Simulation summary

r2SCAN gives La2Mg4RhAg (space group #38) an elastic stiffness constant C11 of 68.3 GPa, an elastic stiffness constant C12 of 46.1 GPa, an elastic stiffness constant C13 of 29.6 GPa, an elastic stiffness constant C22 of 66.2 GPa, an elastic stiffness constant C23 of 31.2 GPa and an elastic stiffness constant C33 of 92.1 GPa.
r2SCAN gives MnCo2Cu2Be2Ga (space group #123) a bulk modulus B_0 of 160 GPa.
HISS gives MgYScAl (space group #216) a lowest optical phonon frequency at Γ (imaginary shown as negative) of 192.3 cm-1.
r2SCAN gives PtZnAl4 (space group #141) an elastic stiffness constant C11 of 155 GPa, an elastic stiffness constant C12 of 82.6 GPa, an elastic stiffness constant C13 of 83.5 GPa, an elastic stiffness constant C33 of 162 GPa, an elastic stiffness constant C44 of 61.8 GPa and an elastic stiffness constant C66 of 64.7 GPa.
r²SCAN+rVV10 with HSE06 band edges predicts that P4/mbm RbAlF4(001) on F-43m BeS(110) has a valence band step from BeS to RbAlF4 of -0.53 eV and a conduction band step from BeS to RbAlF4 of 5.05 eV.
the Hubbard-I limit (on PBEsol, with multiplets scaled to measurement) gives Pr2Ru3Ge5 (space group #128) a Hubbard-I f-ion valence of 3 and a valence-band-to-f charge-transfer energy in the Hubbard-I approximation of 2.7 eV.
r²SCAN shifted to the HSE06 gap predicts that CrPaSe4 (space group C2/c) has a computed absorption edge offset above E_g of 0.33 eV, a direct absorption edge (α = 10 μm⁻¹) of 1.61 eV, a 589 nm absorption coefficient due to k-conserving transitions of 29 per μm and a maximum theoretical PV efficiency for a 0.5-micrometer-thick absorber (direct absorption only) of 24.8 %.
r²SCAN with spin–orbit coupling gives C5H4O2 (space group #33) an energy separation of the spin-split valence bands of 0.00 meV and a conduction band spin-splitting energy of 0.00 meV.
r2SCAN predicts that Sc5MgZn3 (space group #193) has a closest Sc–Zn contact distance of 2.73 Å, a minimum Mg–Mg interatomic distance of 3.05 Å and a minimum Sc–Sc interatomic distance of 3.05 Å.
r2SCAN predicts that MgCr2Al10 (space group #63) has a mean Bader effective charge Q_B of Mg of 1.59 e, a mean Bader effective charge Q_B of Cr of -1.10 e and a mean Bader effective charge Q_B of Al of 0.06 e.
r²SCAN+rVV10 gives Ba4IrI2Br (space group #10) a Br-site V_zz of -4.06 ×10²¹ V/m², an asymmetry parameter of the electric field gradient at Br of 0.07, a size of the Br NMR quadrupolar coupling C_Q of 30.3 MHz and a highest-frequency Br NQR line of 15.2 MHz.
HSE06 gives Rb4U3SnO12 (space group #229) a computed energy band gap of 2.5 eV.
HSE06 predicts that the InGaNAs (110) surface (space group #26) (13.2 Å thin film) has a surface electron affinity of 4.5 eV.
r2SCAN predicts that VSiP (space group #12) has a formation enthalpy of -0.5 eV per atom.
r2SCAN gives a substitutional lithium impurity at the gallium site next to a substitutional silicon impurity at the gallium site in gallium nitride a relative energy of the most stable configuration found at 4.5 Å separation (q = -1, closest pair set to zero) of 0.38 eV.
r²SCAN+rVV10 predicts that Ba2AuBi (space group Fm-3m) has a 1D u_rms(Ba) at 298 K of 0.127 Å, a 1D u_rms(Au) at 298 K of 0.195 Å and a 1D u_rms(Bi) at 298 K of 0.118 Å.
r2SCAN predicts that the SmEr3S6 (100) surface (space group #11) (outermost layer S, subsurface Er) has an averaged surface energy E_surf of 0.85 J m-2 and a mean tensile surface stress τ (in-plane average) of 0.2 N/m.
r²SCAN+U+rVV10 gives Cs2AgCrCl6 (space group Fm-3m) a net spin moment of 0.0 μB/atom.
r2SCAN gives NiZr (space group #139) a formation enthalpy of -0.3 eV per atom. In experiments on NiZr (Cmcm), the formation enthalpy is -101 kJ/mol, or -0.523 eV per atom (by direct synthesis calorimetry).
PET-OMat-S (machine-learned potential) predicts that Mg2Cd4S4TeSe (space group Cm) has a volume of 27 A^3/atom.
r2SCAN gives CoPd3 (space group P63/mmc) a formation enthalpy of 0.0 eV per atom.
LDA gives the MgNiP (100) surface (space group #129) (7.5 Å thin film) (remark: doubtful: it includes the strain energy of another functional's geometry) a γ_surf of 1.3 J m-2.
r²SCAN with spin–orbit coupling predicts that hole-type charge carriers in Na2OsO4 (space group #189) (remark: The undoped crystal's own electrons and holes change the coefficient by 10 μV/K or more up to 10¹⁹ per cm³ at 600 K and up to 10²⁰ at 900 K, and the second set's often at heavier doping and lower temperature too. Those values hang on the gap, and on giving electrons and holes the same relaxation time. r2SCAN usually makes a gap too narrow. HSE06 gives these bands a gap of 1.79 eV) has a Seebeck coefficient (1e+18 cm⁻³ doping, 900 K) of 385 uV/K, a Seebeck coefficient (1e+19 cm⁻³ doping, 900 K) of 386 uV/K, a Seebeck coefficient (1e+20 cm⁻³ doping, 900 K) of 375 uV/K and a Seebeck coefficient (1e+21 cm⁻³ doping, 900 K) of 234 uV/K.
r²SCAN+rVV10 with HSE06 band edges predicts that an orthorhombic HfSi2(001)/trigonal La2O3(01-11) Schottky contact (remark: this method failed a lab check: a barrier's change between two metals on one substrate) has a Schottky barrier height for electrons of 1.59 eV and a Schottky barrier height for holes of 3.68 eV.